AM05 gives BaP (space group Immm) a volume per atom of 34.4 Å³/atom.

r2SCAN+SOC gives Ba4Mg3Cd (space group Im-3m) a volume per atom of 40.9 Å³/atom.

DFT-r2SCAN gives Sn7Pd2Sr3 (space group Cmmm) a volume per atom of 27.1 Å³/atom.

DFT-HSE06 predicts that ordered Ga0.4In0.6N (space group I4/mmm) has a volume per atom of 11.4 Å³/atom.

DFT-r2SCAN predicts that Sn2Pb2S3Se (space group R-3m) (uniaxial strain ε = -4.5% along [0001]) has a volume per atom of 25.9 Å³/atom.

DFT (LDA) gives ordered GaP0.5Sb0.5 (space group I-42d) a volume per atom of 23.3 Å³/atom.

DFT-r2SCAN gives MnVF6 (space group R-3) (remark: not the ground state) a volume per atom of 13.1 Å³/atom.

DFT-r2SCAN gives CuPt2Ba2 (space group Immm) a volume per atom of 25.1 Å³/atom.

r2SCAN+U gives Ba2CuTeO6 (space group I4/mmm) a volume per atom of 13.6 Å³/atom. Experimentally, Ba2CuTeO6 (I4/m) has a volume of 13.50 Å³/atom (diffraction).

DFT-r2SCAN gives VBeCsO4 (space group Pnma) a volume per atom of 15.8 Å³/atom.

DFT-r2SCAN predicts that Zn10Mg10Ge2Si18AsN39 (space group P1) has a volume per atom of 10.8 Å³/atom.

DFT-r2SCAN predicts that LuHf2CN5 (space group C2/m) has a volume per atom of 15.3 Å³/atom.

DFT-r2SCAN predicts that Zn4Au6NbTa (space group P4/mmm) has a volume per atom of 16.3 Å³/atom.

DFT-r2SCAN gives CdBe2Zr2 (space group Cmmm) a volume per atom of 16.8 Å³/atom.

DFT-r2SCAN gives Fe3V4La3 (space group P4/nmm) a volume per atom of 21.1 Å³/atom.

r2SCAN+U predicts that V2RhCaBa2F14 (space group C2/c) has a volume per atom of 14.0 Å³/atom.

r2SCAN+rVV10 predicts that CsNiPuS3 (space group Cmcm) has a volume per atom of 25.6 Å³/atom.

r2SCAN+rVV10 gives Ag2Tl2GeTe4 (space group Fmm2) a volume per atom of 29.7 Å³/atom.

SevenNet-l3i5 (machine-learned potential) predicts that Ru3RhCo6 (space group P3m1) (+3% uniaxial strain along [1-100]) has a volume per atom of 12.6 Å³/atom.

DFT-r2SCAN gives Ba2PtCuBi2 (space group P-6m2) a volume per atom of 31.4 Å³/atom.

r2SCAN+rVV10 gives a randomly mixed alloy of GeTeSe (Se content 24.4%) (space group R3m) a volume per atom of 26.3 Å³/atom.

DFT-r2SCAN gives MoNb2Ti4 (space group P-1) a volume per atom of 17.1 Å³/atom.

DFT-r2SCAN predicts that Ir3Ba4O10 (space group P2_1/c) has a volume per atom of 15.0 Å³/atom. When it is measured, the volume is 15.01 Å³/atom (diffraction).

DFT-PBEsol gives Fe3Co3NiPt (space group C2/m) a volume per atom of 11.4 Å³/atom.

DFT-r2SCAN gives Ca2Ni12As7 (space group P-6) a volume per atom of 13.6 Å³/atom.

r2SCAN+rVV10 gives GaCuBa (space group P-1) a volume per atom of 29.3 Å³/atom.

DFT-PBEsol predicts that V3Hf2Si (space group P6_3/mmc) has a volume per atom of 15.6 Å³/atom.

DFT-r2SCAN gives Al5PtCo4 (space group P4/mmm) a volume per atom of 12.1 Å³/atom.

DFT-PBEsol gives Nb2GaScO8 (space group P-1) a volume per atom of 11.1 Å³/atom.

DFT-r2SCAN gives AgPdCaSr (space group Amm2) a volume per atom of 27.1 Å³/atom.

DFT-r2SCAN predicts that AuPd4Co (space group Pmmm) has a volume per atom of 14.9 Å³/atom.

SevenNet-0 (machine-learned potential) predicts that In2AuAg3MgCa (space group R3m) (R3m chemical order, 50% hetero-pairs) has a volume per atom of 21.0 Å³/atom.